First-principles data

At the HSE06 level, MgPb3Sn2Te6 [#12] (under 8 GPa pressure) shows a cell length a of 18.81 angstrom, a unit-cell parameter b of 4.301 angstrom, a c of 8.637 angstrom, a D_calc of 8.076 g/cm^3, a mean distance to the closest neighbouring atom of 2.983 angstrom and a shortest Mg–neighbor distance in the first coordination shell of 2.877 angstrom.

At the PBEsol level, KAg2SbCl6 [#146] shows a cell length a of 7.015 angstrom, a c of 20.51 angstrom, a D_calc of 3.358 g/cm^3 and a mean distance to the closest neighbouring atom of 2.577 angstrom.

At the r²SCANh level, hexagonal HfB2 shows a cell length a of 3.133 angstrom and a c of 3.479 angstrom. In experiments on HfB2 (P6/mmm), a = 3.14, c = 3.47 Å (C32).

At the revPBE+D3 level, Bi2Ge3O9 [#176] shows a cell length a of 7.022 angstrom and a c of 9.980 angstrom. When it is measured, a = 7.006, c = 9.786 Å (diffraction).

According to r²SCAN, ZrHg2Sb [I-4m2] has a cell length a of 4.307 angstrom, a c of 9.676 angstrom, a D_calc of 11.36 g/cm^3, a mean distance to the closest neighbouring atom of 3.046 angstrom, a shortest Sb–neighbor distance in the first coordination shell of 3.046 angstrom and a maximum distance from Sb to its first-shell neighbors of 3.239 angstrom.

According to rVV10, CuSO4·5H2O [P-1] has a cell length a of 6.009 angstrom, a unit-cell parameter b of 6.045 angstrom, a c of 10.717 angstrom, an α of 77.44 deg, a unit-cell angle β of 82.39 deg and an interaxial angle gamma of 72.82 deg. In experiments on CuSO4·5H2O (P-1), a = 5.968, b = 6.096, c = 10.637 Å (single crystal, 100 K, single-crystal X-ray diffraction, on the paper's own axes).

According to rVV10, GdIn3 [Pm-3m] has a cell length a of 4.698 angstrom. Measurements on it find a = 4.607 Å (single crystal, 295 K, X-ray diffraction).

At the r²SCAN level, Ge [P-3m1] (remark: doubtful: the cell may not be fully relaxed) shows a cell length a of 3.988 angstrom and a c of 6.589 angstrom.

At the r²SCAN level, Bi2Rh [#12] shows a cell length a of 4.748 angstrom, a unit-cell parameter b of 4.746 angstrom, a c of 7.046 angstrom, a D_calc of 11.56 g/cm^3, a mean distance to the closest neighbouring atom of 2.894 angstrom and a mean Rh–neighbor distance (8 nearest neighbors) of 2.895 angstrom. Measurements on Bi2Rh (β) find a density of 11.6 g/cm³ (pycnometric).

At the r²SCAN level, a Nb atom occupying a Ti lattice site in TiMoMn4 [#216] (1/4 substitution) shows a cell length a of 6.661 angstrom, a ⟨dNN⟩ (dopant site, 16-fold coordination) of 2.805 angstrom and a lattice volume change on a per-atom basis of 0.611 %.

At the HSE06 level, Sr3Al2O6 [#139] (under 6 GPa pressure) shows a cell length a of 3.697 angstrom, a c of 19.84 angstrom, a D_calc of 5.056 g/cm^3 and a mean distance to the closest neighbouring atom of 2.007 angstrom.

At the r²SCAN level, SrAuZn [#62] shows a cell length a of 7.718 angstrom, a unit-cell parameter b of 4.658 angstrom, a c of 7.897 angstrom, a D_calc of 8.188 g/cm^3, a mean distance to the closest neighbouring atom of 2.870 angstrom and a mean Sr–neighbor distance (16 nearest neighbors) of 3.490 angstrom.